Simulation summary

- Cs3YF6 (I4/mmm, no. 139): r2SCAN mean atomic volume 25.3 Å³ per atom; vs observed: volume 23.21 Å³/atom (diffraction)
- IrSbSe4 (C2/m, no. 12): r2SCAN+SOC (remark: The undoped crystal's own electrons and holes change the coefficient by 10 μV/K or more up to 10¹⁸ per cm³ at 600 K and up to 10¹⁹ at 900 K, and the second set's often at heavier doping and lower temperature too. Those values hang on the gap, and on giving electrons and holes the same relaxation time. r2SCAN usually makes a gap too narrow. HSE06 gives these bands a gap of 0.95 eV) undoped σ/τ along the least conducting axis at room temperature 1e-05 ×10¹⁸ per Ω m s, undoped σ/τ along the least conducting axis at 600 K 0.015 ×10¹⁸ per Ω m s, undoped σ/τ along the least conducting axis at 900 K 0.21 ×10¹⁸ per Ω m s
- PtNi2Ga (I-4m2): MACE-MPA-0 (machine-learned potential) E_form -0.37 eV atom⁻¹
- trigonal selenium (P3_121, no. 152), +1% strain applied along the [0001] axis: r2SCAN+rVV10 E_strained − E_unstrained 0.508 meV per atom, applied uniaxial stress (σ > 0 for tension) 0.615 GPa
- Ag8Ni (I4/mmm, no. 139): HSE12 calculated energy band gap 0.00 eV
- BaAuCd3 (I4mm, no. 107): PBEsol lowest optical-branch frequency at the BZ center (negative for an imaginary mode) 47.33 1/cm
- Cu3GeSe4(211) surface (I-42m, no. 121): r2SCAN+rVV10 surface energy per unit area 0.69 J m⁻²
- La3BSe6 (Cmc2_1, no. 36): r2SCAN+rVV10 EFG V_zz (B) -0.19 ×10²¹ V/m², B quadrupolar asymmetry parameter η_Q 0.05, absolute value of the nuclear quadrupole coupling constant of boron 0.187 MHz, highest ν_NQR(B) 0.093 MHz